{"compound": "IrNi₂Ge", "space_group": "P4/mmm, no. 123", "system": "Ru_Ir center, 1 of 8 replaced", "method": "HISS", "DOS near EF (about ±0.4 eV) [states/eV per atom]": 0.381}
{"compound": "TaCo₃", "space_group": "I4/mmm, no. 139", "method": "HSE06 hybrid DFT", "DOS near EF (about ±0.4 eV) [states/eV per atom]": 0.352, "spin polarization near the Fermi level [%]": -31.79, "maximum site-projected spin moment [μB]": 1.733}
{"compound": "AgPdAu₂In", "space_group": "P3m1, no. 156", "method": "DFT (PBEsol)", "DOS near EF (about ±0.4 eV) [states/eV per atom]": 0.329}
{"compound": "La2CuZn4Ga3", "space_group": "C222", "system": "Ag substituting for Zn (site 3 of 3), 1 in 12", "method": "HSE06 hybrid DFT", "DOS near EF (about ±0.4 eV) [states/eV per atom]": 0.359}
{"compound": "KLi₆IrO₆", "space_group": "R-3m, no. 166", "method": "r2SCAN meta-GGA", "DOS near EF (about ±0.4 eV) [states/eV per atom]": 0.237, "spin polarization near the Fermi level [%]": -96.57, "maximum site-projected spin moment [μB]": 1.030}
{"compound": "AgSb2Br12", "space_group": "P-1", "method": "HISS", "DOS near EF (about ±0.4 eV) [states/eV per atom]": 0.194}
{"compound": "VAu₄", "space_group": "C2/m, no. 12", "system": "(001) biaxial strain, ε = -1.6%", "method": "DFT (PBEsol)", "DOS near EF (about ±0.4 eV) [states/eV per atom]": 0.757, "maximum site-projected spin moment [μB]": 1.982, "elastic strain energy [meV/atom]": 5.002, "average in-plane stress (tensile positive) [GPa]": -3.097, "observed": "unstrained VAu4 (I4/m): ordered moment 1 μB (for V, pulsed-field magnetization)"}
{"compound": "Ti₂MoNi", "space_group": "Cmmm, no. 65", "method": "SG4", "DOS near EF (about ±0.4 eV) [states/eV per atom]": 0.928}
{"compound": "FeNiZn₂", "space_group": "P4mm, no. 99", "method": "DFT (PBEsol)", "DOS near EF (about ±0.4 eV) [states/eV per atom]": 0.558, "spin polarization near the Fermi level [%]": -15.10, "maximum site-projected spin moment [μB]": 2.354}
{"compound": "Ir2Rh4Al3Ga3", "space_group": "Pmmm", "system": "+2.4% uniaxial strain along [100], other dimensions held", "method": "v2-sregTM", "remark": "doubtful: the average over energy may be far from the value at the Fermi level itself, and can even change the other way", "DOS near EF (about ±0.4 eV) [states/eV per atom]": 0.359}
{"compound": "Rh₃Mg₂In", "space_group": "P4/mmm, no. 123", "method": "rMS-RPBEl", "DOS near EF (about ±0.4 eV) [states/eV per atom]": 0.460}
{"compound": "Y₆AsBi₃Sb₂", "space_group": "C2, no. 5", "method": "DFT (PBEsol)", "DOS near EF (about ±0.4 eV) [states/eV per atom]": 0.181}
{"compound": "PtGaSi", "space_group": "P4/nmm, no. 129", "method": "DFT-LDA", "DOS near EF (about ±0.4 eV) [states/eV per atom]": 0.324}
{"compound": "ordered Sr₀.₂₅Ca₀.₇₅Cu", "space_group": "P3m1, no. 156", "system": "Sc_Ca center (site 3 of 3), 1 of 12 replaced", "method": "r2SCAN+D3(BJ)-ATM", "DOS near EF (about ±0.4 eV) [states/eV per atom]": 0.610}
{"compound": "CoFe₇B₄", "space_group": "Amm2, no. 38", "system": "P = 9 GPa", "method": "DFT (PBEsol)", "DOS near EF (about ±0.4 eV) [states/eV per atom]": 0.890, "spin polarization near the Fermi level [%]": -4.32, "maximum site-projected spin moment [μB]": 1.745}
{"compound": "InSn₂Se₄", "space_group": "I-42d, no. 122", "system": "neutral Sn_In center, supercell of 28 atoms", "method": "DFT (PBEsol)", "DOS near EF (about ±0.4 eV) [states/eV per atom]": 0.347}
{"compound": "Cd3SnSe4", "space_group": "Pm-3m", "method": "r2SCAN meta-GGA", "DOS near EF (about ±0.4 eV) [states/eV per atom]": 0.145, "arithmetic mean of the Voigt and Reuss shear moduli [GPa]": 31.52, "polycrystalline Young's modulus (Hill) [GPa]": 81.60, "largest normal-mode wavenumber at the simulation cell's Brillouin-zone center [cm^-1]": 150.7, "ΔE_mix vs. Fm-3m CdSe and Fm-3m SnSe [meV/atom]": 1.992, "Poisson's ratio (Hill)": 0.294}
{"compound": "IrNi3Ge2", "space_group": "Pmc21", "system": "Al substituting for Ge (next to 4 Ir and 5 Ni), 1 in 8", "method": "HSE06 hybrid DFT", "DOS near EF (about ±0.4 eV) [states/eV per atom]": 0.253}
{"compound": "CaZnGe", "space_group": "Cmcm, no. 63", "method": "r2SCAN+rVV10", "DOS near EF (about ±0.4 eV) [states/eV per atom]": 0.225}
{"compound": "Hf₂W₃VC₆", "space_group": "P3m1, no. 156", "method": "HSE06 hybrid DFT", "DOS near EF (about ±0.4 eV) [states/eV per atom]": 0.289}
{"compound": "Y6PdPtAg4", "space_group": "I4/mmm", "method": "r2SCAN meta-GGA", "DOS near EF (about ±0.4 eV) [states/eV per atom]": 0.661, "largest normal-mode wavenumber at the simulation cell's Brillouin-zone center [cm^-1]": 169.2, "ΔE_mix vs. P4/mmm Y₃PdAg₂ and P4/mmm Y₃PtAg₂ [meV/atom]": -2.677}
{"compound": "La2NiN2", "space_group": "I4/mmm", "system": "neutral N vacancy, 25-atom cell", "method": "SG4", "DOS near EF (about ±0.4 eV) [states/eV per atom]": 0.422}
{"compound": "Sc₆MoAs₂", "space_group": "P-62m, no. 189", "system": "Ta_Sc center (12-fold site), 1 of 18 replaced", "method": "HLE17", "DOS near EF (about ±0.4 eV) [states/eV per atom]": 0.957}
{"compound": "BaPdAlSi₂", "space_group": "I-4m2, no. 119", "system": "La_Ba center, 1 of 5 replaced", "method": "TM", "DOS near EF (about ±0.4 eV) [states/eV per atom]": 0.255}